Simulation summary

PBE0@PBE gives SnGeSSe (Pm) a calculated smallest direct gap of 1.865 eV.
PBEsol gives hexagonal diamond silicon (+1.6% uniaxial strain along [11-20]) (remark: doubtful: the gap is so narrow that the bands may be crossed or inverted) a calculated smallest direct gap of 0.759 eV. In the lab, unstrained Si (Fd-3m) shows a smallest direct gap of 3.5 eV (298 K, at zone centre).
HSE06 gives zinc-blende beryllium sulfide (F-43m) a calculated smallest direct gap of 6.901 eV.
PBEsol0 gives GeSiC2 (P-4m2) a calculated smallest direct gap of 3.275 eV.
rev-vdW-DF2 gives LaScO3 (lanthanum scandate) (P-6m2) (at 3 GPa) a calculated smallest direct gap of 1.905 eV. Experiment gives LaScO3 (Pnma) at ambient pressure a band gap of 6.0 eV (onset of optical conductivity).
GW (G₀W₀@PBE) predicts that Zn2SSe (P-4m2) has a calculated smallest direct gap of 2.791 eV.
PBEsol gives rock-salt SrS (Fm-3m) (+3.6% biaxial strain in the (001) plane) a calculated smallest direct gap of 2.846 eV. Experiment gives unstrained SrS (NaCl type, Fm-3m) a smallest direct gap of 4.83 eV (single crystal, 2 K, direct gap at X point).
HSE06@PBE predicts that KBiS2 (potassium bismuth sulfide) (R-3m) has a calculated smallest direct gap of 2.463 eV. Measurements on KBiS2 (alloy, Fm-3m) find a band gap of 1.23 eV (diffuse reflectance).
PBE+SOC gives TiAsCl (P3m1) (+1% biaxial strain in the (0001) plane) a calculated smallest direct gap of 0.862 eV.
PBE0@PBE gives SnSi7 (P-4m2) a calculated smallest direct gap of 1.437 eV.
HSE06 gives Sb3AsSe3 (R3m) a calculated smallest direct gap of 1.712 eV.
PBE0@PBE predicts that beta-lead fluoride (at 10 GPa) has a calculated smallest direct gap of 6.447 eV. When PbF2 (cubic, Fm-3m) at ambient pressure is measured, the band gap is 5.0 eV.
HSE06@PBE gives matlockite-type BaFCl (P4/nmm) (at 6 GPa) a calculated smallest direct gap of 6.609 eV.
HSEsol predicts that ThCr2Si2-type BaCu2S2 (+1% biaxial strain in the (001) plane) has a calculated smallest direct gap of 1.155 eV. In experiments on unstrained BaCu2S2 (α, Pnma), the band gap is 2.3 eV.
HSE06@PBE gives wurtzite lithium iodide (+1.5% shear strain between [11-20] and [0001]) a calculated smallest direct gap of 5.295 eV. When LiI (P63mc) is measured, the optical gap is 6.12 eV (film, exciton spectrum).
PBE predicts that Mg2PCl (P-6m2) has a calculated smallest direct gap of 1.236 eV.